At the DFT (r2SCAN) level, trigonal ordered Ba0.5Sr0.5Ga2O4 in No. 162 (remark: has imaginary modes) shows a most imaginary phonon frequency of -33 cm-1, a highest phonon frequency of 891 cm-1 and a highest longitudinal phonon frequency at gamma of 891 cm-1.
According to DFT (r2SCAN), orthorhombic Nb4ZnC2 in No. 63 has a bulk modulus of 219 GPa.
According to DFT (r2SCAN), orthorhombic RuSbAs in No. 31 has a hole mass (along c) of 0.54 m_e, a hole mass (along b) of 1.1 m_e and a hole mass (along a) of 1.3 m_e.
At the MVS level, Cs2Rb2NaAg3S4 in Fmm2 (on the lattice of Cs2Rb2K3NaS4) shows a computed band gap of 1.7 eV.
At the DFT (r2SCAN) level, monoclinic Ca2MgWO6 in No. 14 shows a rms displacement at 298 K (Ca, a) of 0.083 Å, a rms displacement at 298 K (Ca, b) of 0.081 Å, a rms displacement at 298 K (Ca, c) of 0.085 Å, a rms displacement at 298 K (Mg, a) of 0.070 Å, a rms displacement at 298 K (Mg, b) of 0.069 Å and a rms displacement at 298 K (Mg, c) of 0.067 Å.
According to DFT (r2SCAN), tetragonal CrPd2Au in No. 123 has a log moment slope with log volume of 0.43 and a hydrostatic bulk modulus of 159 GPa.
According to PET-OMat-S (machine-learned potential), rhombohedral Ag4LiI5 in No. 166 has a volume of 29 Å³/atom.
At the DFT (r2SCAN) level, orthorhombic Ca3Ag5Al6 in No. 59 shows a resistivity times mean free path along worst axis of 36.8 ×10⁻¹⁶ Ω m².
At the r²SCAN+U level, monoclinic NaFeP2O7 in No. 14 shows a bulk modulus of 80 GPa.
At the r²SCAN+rVV10 level, monoclinic BaPbSn2Se4 in No. 10 shows a band centre from the valence band top (filled shells, Sn 5s) of -5.68 eV, an electrons per atom (filled shells, Sn 5p) of 1.7, an electrons per atom (filled shells, Se 4p) of 4.8 and a band centre from the valence band top (filled shells, Se 4p) of -2.55 eV.
According to DFT (r2SCAN), orthorhombic InAsSe3 in No. 36 (remark: signs depend on the cell's orientation) has a second-harmonic coefficient (d31) of 98.4 pm/V, a second-harmonic coefficient (d33) of -71.8 pm/V and a second-harmonic coefficient (d32) of -17.6 pm/V.
At the DFT (r2SCAN) level, rhombohedral Ca2Pt3O8 in No. 166 shows a volume of 13 Å³/atom. In the lab, it shows a volume of 13.13 Å³/atom (diffraction).